Calculated properties

DFT-r2SCAN run on orthorhombic CaY2H8 [No. 71] finished: ΔEf = -0.68 eV atom⁻¹
DFT-r2SCAN run on rhombohedral MgCdZn2O4 [No. 160] finished: ΔEf = -1.81 eV atom⁻¹
optB86b-vdW run on tetragonal Fe4Ir [No. 87] (remark: doubtful: it includes the strain energy of another functional's geometry) finished: ΔEf = -0.01 eV atom⁻¹
r2SCAN+rVV10 run on orthorhombic Sr11InSb9 [No. 45] finished: ΔEf = -1.23 eV atom⁻¹
DFT-PBEsol run on β-magnesium orthosilicate finished: ΔEf = -2.85 eV atom⁻¹ [measured: formation enthalpy -2147 kJ/mol (powder, 298 K, drop-solution calorimetry)]
DFT-r2SCAN run on tetragonal TaMoC [No. 129], spin-restricted finished: ΔEf = -0.47 eV atom⁻¹
DFT-r2SCAN run on Nb2TiCN2 [I4/mmm] finished: ΔEf = -1.24 eV atom⁻¹
DFT-r2SCAN run on MoCr2Pd9 [P4/mmm] finished: ΔEf = -0.11 eV atom⁻¹
r2SCAN+rVV10 run on monoclinic Au2Hf2O5 [No. 14] finished: ΔEf = -2.50 eV atom⁻¹
PBEsol+D3(BJ) run on trigonal ordered AlP0.5As0.5 [No. 164] (remark: doubtful: it includes the strain energy of another functional's geometry) finished: ΔEf = -0.33 eV atom⁻¹
r2SCAN+rVV10 run on hexagonal Tl5Ca3Br12 [No. 189] finished: ΔEf = -1.52 eV atom⁻¹
r2SCAN+rVV10 run on KLiNpTe3 [P21/m] finished: ΔEf = -1.19 eV atom⁻¹
BEEF-vdW run on tetragonal TaPd6Sn [No. 123] finished: ΔEf = -0.45 eV atom⁻¹
MACE-MPA-0 (machine-learned potential) run on tetragonal ScTiCo4Al2 [No. 123] finished: ΔEf = -0.57 eV atom⁻¹
r2SCAN+U run on orthorhombic Na2YVF8 [No. 65] finished: ΔEf = -3.53 eV atom⁻¹
optB86b-vdW run on monoclinic InGaAsSb [No. 11] (remark: doubtful: it includes the strain energy of another functional's geometry) finished: ΔEf = 0.03 eV atom⁻¹
RPA@r2SCAN run on rhombohedral Ti2GaC [No. 160] finished: ΔEf = -0.77 eV atom⁻¹
DFT-r2SCAN run on Ga0.867As0.133P [F-43m], random alloy (remark: The cell didn't keep the structure that is given, since it was strained by 5%, so its values are those of a distorted form) finished: ΔEf = -0.35 eV atom⁻¹
r2SCAN+rVV10 run on trigonal HgSnSe [No. 156] finished: ΔEf = -0.24 eV atom⁻¹
DFT-r2SCAN run on tetragonal ScFe4Al8 [No. 139] finished: ΔEf = -0.37 eV atom⁻¹
DFT-r2SCAN run on monoclinic AcTiO2N [No. 4] finished: ΔEf = -2.98 eV atom⁻¹
DFT-r2SCAN run on orthorhombic ZrHf3TaCo [No. 44] (remark: doubtful) finished: ΔEf = -0.05 eV atom⁻¹
DFT-r2SCAN run on tetragonal CmMnAsO [No. 129] finished: ΔEf = -2.04 eV atom⁻¹
r2SCAN+U run on apatite-type Ba5Mn3O12F finished: ΔEf = -2.58 eV atom⁻¹
r2SCAN+rVV10 run on Rb2CdSnTe4 [I-42m] finished: ΔEf = -0.80 eV atom⁻¹
DFT-HSE06 run on orthorhombic Ta2Nb3Pd [No. 65] finished: ΔEf = -0.10 eV atom⁻¹
DFT-r2SCAN run on orthorhombic Yb3Sn5 [No. 63] finished: ΔEf = -0.59 eV atom⁻¹
DFT-r2SCAN run on SrLa8Co2 [C2/m] finished: ΔEf = 0.04 eV atom⁻¹
DFT-r2SCAN run on cubic Ba12Pd6Au [No. 204] finished: ΔEf = -0.44 eV atom⁻¹
r2SCAN+rVV10 run on triclinic C17H14N2O2 [No. 2] finished: ΔEf = -0.07 eV atom⁻¹
r2SCAN+rVV10 run on Sc2O2(SeO3) [P-1], no spin finished: ΔEf = -2.64 eV atom⁻¹
r2SCAN+rVV10 run on MgCdSe2 [P-4m2] finished: ΔEf = -1.09 eV atom⁻¹